HSE06 gives orthorhombic RbAc2CuTeS3 (Cmcm, orthorhombic) a calculated band-gap energy of 2.54 eV.

PBEsol gives CsCl-type RuGa a bulk resistivity at room temperature of 11.2 micro-ohm cm.

DD-r²SCANH with spin-orbit coupling predicts that orthorhombic Ba5O3I4 (Imm2, orthorhombic) has a calculated band-gap energy of 4.71 eV.

PBEsol gives δ-NbN (remark: without LO-TO splitting) a top zone-centre optical mode of 406 1/cm.

r2SCAN predicts that orthorhombic BaB2C4 (Amm2, orthorhombic) has an average volume per atom of 13.4 Å³/atom.

Measurements on CdSnP2 (I-42d) find an electronic permittivity of 10 (chalcopyrite, 300 K, unpolarized, infrared). r²SCAN with independent particles and r²SCAN's gap gives chalcopyrite CdSnP2 (I-42d) a high-frequency dielectric constant ε_∞ in the independent-particle approximation of 10.94 and a variation of the optical absorption onset with polarisation of 0.10 eV.

r²SCAN+rVV10 gives rhombohedral ZrOTe (R-3m, rhombohedral) a ρ_calc of 6.40 g/cm³, a ΔE vs. competing phases of 125 meV/atom and an E_coh of 6.08 eV/atom.

r2SCAN predicts that cubic double perovskite Ba2LuBiO6 has a r2SCAN-calculated ε_inf of 4.57.

Measurements on ZnS (F-43m) find a hole mass of 0.59 m_e (zincblende, 300 K). LDA gives sphalerite (ZnS) a directionally averaged hole effective mass (harmonic mean) of 0.350 m_0.

PET-OMat-S (machine-learned potential) gives β1-Cu3Al (Fm-3m, cubic) (+2.4% biaxial strain in (001), no Poisson relaxation) a frequency of the lowest Γ-point optical mode (negative values denote imaginary frequencies) of 135.4 1/cm.

HSE06+D3 gives monoclinic CsSbO2 (C2/c, monoclinic) an E_form of -1.56 eV/atom.

HSE06, of the electrons alone, at long wavelengths gives monoclinic CaHg2B6O12 (C2, monoclinic) an index of refraction (n) of 1.665 and a birefringence Δn of 0.228.

r2SCAN gives cubic BaSrO2 (Fd-3m, cubic) an E_form of -2.85 eV/atom.

r2SCAN gives hexagonal SrSmO(BO3) (P-6m2, hexagonal) (remark: 4f moments left out) a net magnetization of 0.00 μ_B/atom.

r2SCAN gives NaGaO2 (I-42d) a high-frequency dielectric constant ε_∞ of 2.95, a lowest optical phonon frequency at Γ of 144 1/cm, a highest optical phonon frequency for q → 0 including the nonanalytic term of 756 1/cm and an average frequency of the IR-active modes of 228 1/cm.

r2SCAN predicts that hexagonal LiSnN (P63mc, hexagonal) has an electron effective mass for density of states calculations of 0.92 m_0, a lightest principal electron mass of 0.40 m_0, an electron effective mass in the heaviest direction of 0.55 m_0, an interband spacing to the next-higher band at the electron band edge of 0.87 eV, a hole density-of-states effective mass of 4.86 m_0 and a hole effective mass in the lightest direction of 0.47 m_0.

As measured, SnO2 (P42/mnm) has an electron mass of 0.3 m_e (density-of-states). PBEsol predicts that rutile SnO2 (P42/mnm) has a conduction-band effective mass of 0.18 m_0.

In experiments on Rh (Fm-3m) at ambient pressure, the volume is 13.75 Å³/atom (diffraction). GFN1-xTB (tight binding) predicts that face-centered cubic Rh (P = 20 GPa) has an average volume per atom of 13.1 Å³/atom.

r²SCAN+U predicts that monoclinic Li2FeGaO4 (P2/m, monoclinic) has a largest local moment of 4.00 Bohr magnetons, a saturation magnetic polarisation J_s of 0.00 T and an energetic preference for ferromagnetism over the lowest-lying alternative ordering of -8 meV per magnetic atom.

PBE+D3(BJ) gives a nanosheet of monoclinic Bi2Sb2Se3Te3 (Cm, monoclinic) (1-layer slab) a cleavage energy E_cl of 0.42 J/m².

r2SCAN gives Li2GeAs (P-3m1) a ρ_calc of 3.62 g/cm³, a ΔE vs. competing phases of 27 meV/atom, an E_coh of 3.01 eV/atom and a DOS(E_F) of 0.13 per eV per atom.

PBEsol gives K3Ba2Cu2 (P-6m2) a ρ_calc of 2.57 g/cm³ and a DOS(E_F) of 0.72 per eV per atom.

Experiment gives SiO2 (quartz, P3121) at ambient pressure a static permittivity of 4.5 (at 1.8 GHz). r2SCAN predicts that α-quartz SiO2 (P3221, trigonal) (P = 3 GPa) has a low-frequency dielectric constant of 4.6.

PBEsol predicts that AlBAs2 (P-4m2) has an incompressibility of 96 GPa.